Computed values

| compound | space group | theory | result | observed |
|---|---|---|---|---|
| half-Heusler ZrCoBi | - | DFT-r2SCAN | lattice thermal conductivity along a at 300 K by the Boltzmann equation in r2SCAN 17.20 W/(m K); lattice thermal conductivity along b at 300 K by the Boltzmann equation in r2SCAN 17.20 W/(m K); lattice thermal conductivity along c at 300 K by the Boltzmann equation in r2SCAN 17.20 W/(m K); free path beyond which half of the heat is carried at 300 K by the Boltzmann equation in r2SCAN 59.9 nm; mean lattice thermal conductivity with one isotope of each element at 300 K by the Boltzmann equation in r2SCAN 17.51 W/(m K); share of the heat-carrying phonons' scattering that is by four-phonon collisions at 300 K by the Boltzmann equation in r2SCAN 4.0 % | thermal conductivity 9 W/(m K) (polycrystal, 295 K, less the electrons' part) |
| ordered Hg0.75Zn0.25S | P-43m, no. 215 | r²SCAN+rVV10 | lattice thermal conductivity along a at 300 K by the Boltzmann equation in r2SCAN 0.56 W/(m K); lattice thermal conductivity along b at 300 K by the Boltzmann equation in r2SCAN 0.56 W/(m K); lattice thermal conductivity along c at 300 K by the Boltzmann equation in r2SCAN 0.56 W/(m K); free path beyond which half of the heat is carried at 300 K by the Boltzmann equation in r2SCAN 4.7 nm; mean lattice thermal conductivity with one isotope of each element at 300 K by the Boltzmann equation in r2SCAN 0.56 W/(m K); share of the heat-carrying phonons' scattering that is by four-phonon collisions at 300 K by the Boltzmann equation in r2SCAN 43.6 % | - |
| CsInSi7Te12 | P1 | DFT-r2SCAN | lattice thermal conductivity along a at 300 K by the Boltzmann equation in r2SCAN 0.17 W/(m K); lattice thermal conductivity along b at 300 K by the Boltzmann equation in r2SCAN 0.17 W/(m K); lattice thermal conductivity along c at 300 K by the Boltzmann equation in r2SCAN 0.16 W/(m K); free path beyond which half of the heat is carried at 300 K by the Boltzmann equation in r2SCAN 2.1 nm; mean lattice thermal conductivity with one isotope of each element at 300 K by the Boltzmann equation in r2SCAN 0.17 W/(m K); share of the heat-carrying phonons' scattering that is by four-phonon collisions at 300 K by the Boltzmann equation in r2SCAN 30.8 % | - |
| Mg2ZnO3 | P-3m1 | DFT-r2SCAN | lattice thermal conductivity along a at 300 K by the Boltzmann equation in r2SCAN 14.30 W/(m K); lattice thermal conductivity along b at 300 K by the Boltzmann equation in r2SCAN 14.30 W/(m K); lattice thermal conductivity along c at 300 K by the Boltzmann equation in r2SCAN 9.01 W/(m K); free path beyond which half of the heat is carried at 300 K by the Boltzmann equation in r2SCAN 13.0 nm; mean lattice thermal conductivity with one isotope of each element at 300 K by the Boltzmann equation in r2SCAN 13.00 W/(m K); share of the heat-carrying phonons' scattering that is by four-phonon collisions at 300 K by the Boltzmann equation in r2SCAN 9.2 % | - |
| MgZr2O5 | Cmcm, no. 63 | DFT-r2SCAN | lattice thermal conductivity along a at 300 K by the Boltzmann equation in r2SCAN 10.33 W/(m K); lattice thermal conductivity along b at 300 K by the Boltzmann equation in r2SCAN 8.12 W/(m K); lattice thermal conductivity along c at 300 K by the Boltzmann equation in r2SCAN 10.09 W/(m K); free path beyond which half of the heat is carried at 300 K by the Boltzmann equation in r2SCAN 78.9 nm; mean lattice thermal conductivity with one isotope of each element at 300 K by the Boltzmann equation in r2SCAN 9.58 W/(m K); share of the heat-carrying phonons' scattering that is by four-phonon collisions at 300 K by the Boltzmann equation in r2SCAN 7.9 % | - |
| Cu2CdSnTe3S | Cm, no. 8 | r²SCAN+rVV10 | lattice thermal conductivity along a at 300 K by the Boltzmann equation in r2SCAN 4.42 W/(m K); lattice thermal conductivity along b at 300 K by the Boltzmann equation in r2SCAN 4.11 W/(m K); lattice thermal conductivity along c at 300 K by the Boltzmann equation in r2SCAN 3.66 W/(m K); free path beyond which half of the heat is carried at 300 K by the Boltzmann equation in r2SCAN 96.2 nm; mean lattice thermal conductivity with one isotope of each element at 300 K by the Boltzmann equation in r2SCAN 4.00 W/(m K); share of the heat-carrying phonons' scattering that is by four-phonon collisions in r2SCAN with dispersion forces at 300 K 16 % | - |
| ScAl3N4 | Cm | DFT-r2SCAN | lattice thermal conductivity along a at 300 K by the Boltzmann equation in r2SCAN 75.83 W/(m K); lattice thermal conductivity along b at 300 K by the Boltzmann equation in r2SCAN 107.47 W/(m K); lattice thermal conductivity along c at 300 K by the Boltzmann equation in r2SCAN 72.98 W/(m K); free path beyond which half of the heat is carried at 300 K by the Boltzmann equation in r2SCAN 128.0 nm; mean lattice thermal conductivity with one isotope of each element at 300 K by the Boltzmann equation in r2SCAN 84.63 W/(m K); share of the heat-carrying phonons' scattering that is by four-phonon collisions at 300 K by the Boltzmann equation in r2SCAN 2.0 % | - |
| indium(III) arsenide | - | r²SCAN+rVV10 | lattice thermal conductivity along a at 300 K by the Boltzmann equation in r2SCAN 26.96 W/(m K); lattice thermal conductivity along b at 300 K by the Boltzmann equation in r2SCAN 26.96 W/(m K); lattice thermal conductivity along c at 300 K by the Boltzmann equation in r2SCAN 26.96 W/(m K); free path beyond which half of the heat is carried at 300 K by the Boltzmann equation in r2SCAN 424.2 nm; mean lattice thermal conductivity with one isotope of each element at 300 K by the Boltzmann equation in r2SCAN 27.02 W/(m K); share of the heat-carrying phonons' scattering that is by four-phonon collisions at 300 K by the Boltzmann equation in r2SCAN 23.7 % | thermal conductivity 0.26 W/(cm K) (zincblende), thermal conductivity 0.26 W/(cm K) (300 K) |